At the r2SCAN meta-GGA level, Rb4LiF6 (Cc) shows a volume per atom of 21.5 A^3/atom.

According to r2SCAN meta-GGA, Mg2PtGa6 (C2/m) has a volume per atom of 17.5 A^3/atom.

At the rev-vdW-DF2 level, GeSnS2Te2 (P-3m1) shows a volume per atom of 24.5 A^3/atom.

At the HISS level, Cu2HgSnTe4 (I-42m) shows a volume per atom of 30.0 A^3/atom.

According to DFT (PBEsol), SrNiBr6 (R-3m) has a volume per atom of 28.1 A^3/atom.

At the PET-OMat-S (machine-learned potential) level, L12 Pt3Sn (+1% biaxial strain parallel to (001)) shows a volume per atom of 16.8 A^3/atom. When unstrained Pt3Sn (Pm-3m) is measured, the volume is 16.00 Å³/atom (diffraction).

At the r²SCAN+rVV10 level, LiLaIn2Br6 (P21/c) shows a volume per atom of 31.7 A^3/atom.

According to DFT (PBEsol), Ba2PBr (R-3m) has a volume per atom of 36.2 A^3/atom.

At the r2SCAN meta-GGA level, Mg2Cd3Se2Te3 (Imm2) (at 4 GPa) shows a volume per atom of 29.5 A^3/atom.

According to r2SCAN meta-GGA, ZrMnFeP2 (I-4m2) has a volume per atom of 12.9 A^3/atom.

At the HSE06 hybrid DFT level, HfSi4C3Ge2 (Cm) shows a volume per atom of 14.6 A^3/atom.

At the r2SCAN meta-GGA level, In3Ga2P5 (P4/mmm) shows a volume per atom of 20.8 A^3/atom.

At the r2SCAN meta-GGA level, HfTi7O16 (P1) (uniaxial strain ∥ [001]: +2%) shows a volume per atom of 11.1 A^3/atom.

At the DFT (PBEsol) level, WRuN2 (P3m1) shows a volume per atom of 11.1 A^3/atom.

At the DFT-LDA level, LaPtAsO6 (P312) shows a volume per atom of 12.5 A^3/atom.

At the r²SCANh level, BiCuS2 (Pnma) shows a volume per atom of 22.0 A^3/atom. In the lab, BiCuS2 (Pnma) shows a volume of 21.81 Å³/atom (diffraction).

According to r2SCAN meta-GGA, CrFeRh4Ga2 (P4/mmm) has a volume per atom of 13.5 A^3/atom.

According to rev-vdW-DF2, ScCl3 (scandium chloride) (P21/c) (at 8 GPa) has a volume per atom of 18.9 A^3/atom. As measured, ScCl3 (R-3) at ambient pressure has a volume of 26.11 Å³/atom (293 K, diffraction).

At the r²SCAN+rVV10 level, SbP (antimony phosphide) (Pnma) shows a volume per atom of 25.1 A^3/atom.

According to r2SCAN meta-GGA, Ti2Cr (I4/mmm) has a volume per atom of 15.1 A^3/atom.

At the r2SCAN meta-GGA level, Pb2IrO4 (P42/mbc) shows a volume per atom of 16.6 A^3/atom.

At the r2SCAN meta-GGA level, Co6Ga4Sn3Ge (C2) shows a volume per atom of 14.5 A^3/atom.

At the DFT (PBEsol) level, Hf2GaO (Cm) shows a volume per atom of 15.1 A^3/atom.

According to PBEsol0, BeSe (beryllium selenide) (P42/mnm) (uniaxial strain ∥ [001]: -2%) has a volume per atom of 17.4 A^3/atom.

At the r²SCANh+SOC level, LaTaO4 (lanthanum tantalate) (I41/a) shows a volume per atom of 14.1 A^3/atom. When LaTaO4 (Cmc21) is measured, the volume is 13.61 Å³/atom (diffraction).

At the r²SCAN+rVV10 level, Rb2TcBr4Cl2 (I4/mmm) shows a volume per atom of 29.8 A^3/atom.

According to r2SCAN meta-GGA, SrTe3 (P-421m) (at 0.5 GPa) has a volume per atom of 33.1 A^3/atom.

According to DFT (PBEsol), Ti8CdCu3 (C2/m) (uniaxial strain ∥ [001]: -1.2%) has a volume per atom of 15.5 A^3/atom.

According to DFT (PBEsol), ZrTiGe2O8 (I-4) has a volume per atom of 9.9 A^3/atom.

According to r2SCAN meta-GGA, W4Ge3 (P4/nmm) has a volume per atom of 15.3 A^3/atom.

At the r2SCAN meta-GGA level, SrCaZn (P4/nmm) shows a volume per atom of 33.7 A^3/atom.

According to r2SCAN meta-GGA, Ba4SrAl6 (P-6m2) has a volume per atom of 31.9 A^3/atom.